{"compound": "barium bismuth tantalum oxide (Ba2BiTaO6)", "space_group": "C2/m, monoclinic", "method": "GW (G₀W₀@r²SCAN)", "computed direct gap Eg^dir [eV]": 3.92, "spectral weight of the quasiparticle peak at the VBM": 0.78, "QP weight at the CBM": 0.81, "computed electronic band gap Eg with SOC included [eV]": 3.27, "computed direct band gap with SOC [eV]": 3.33, "experimental value": "Ba2BiTaO6 (R-3): band gap 3.2 eV (film, 40 nm, optical absorption)"}
{"compound": "rooseveltite (BiAsO4)", "method": "HSE06", "computed direct gap Eg^dir [eV]": 4.94, "computed electronic band gap Eg with SOC included [eV]": 4.31, "computed direct band gap with SOC [eV]": 4.42}
{"compound": "sodium gadolinium copper fluoride (NaGdCu2F8)", "space_group": "I422, tetragonal", "method": "HSE06", "computed direct gap Eg^dir [eV]": 5.57}
{"compound": "sodium protactinium uranium nitride (Na3Pa3UN8)", "space_group": "R-3m, rhombohedral", "method": "r2SCAN", "computed direct gap Eg^dir [eV]": 1.89, "computed electronic band gap Eg with SOC included [eV]": 1.40}
{"compound": "lithium terbium zirconium sulfide (Li3Tb3ZrS8)", "space_group": "R-3m, rhombohedral", "method": "HSE06", "remark": "4f levels left out", "computed direct gap Eg^dir [eV]": 2.44}
{"compound": "calcite-type FeBO3", "space_group": "R-3c", "method": "PBE0", "computed direct gap Eg^dir [eV]": 4.45}
{"compound": "Li2AgAsS4", "space_group": "I-42m", "method": "HSE06", "computed direct gap Eg^dir [eV]": 2.96, "computed electronic band gap Eg with SOC included [eV]": 2.54}
{"compound": "sodium zinc indium fluoride (NaZnInF4)", "space_group": "P21/m, monoclinic", "method": "r2SCAN", "computed direct gap Eg^dir [eV]": 3.79}
{"compound": "Mg7Zn2Fe21O39N", "space_group": "P1, triclinic", "method": "HSE06", "computed direct gap Eg^dir [eV]": 2.14}
{"compound": "MnSnO3", "space_group": "R3c", "method": "HSE06", "computed direct gap Eg^dir [eV]": 2.06}
{"compound": "Bi2O2Se", "space_group": "I4/mmm", "method": "HSE06", "computed direct gap Eg^dir [eV]": 2.18}
{"compound": "iron niobium oxide (FeNbO4)", "space_group": "I-4m2, tetragonal", "method": "HSE06", "computed direct gap Eg^dir [eV]": 2.83, "experimental value": "FeNbO4 (alloy, Pbcn): band gap 2.08 eV (photoelectrochemical spectral response)"}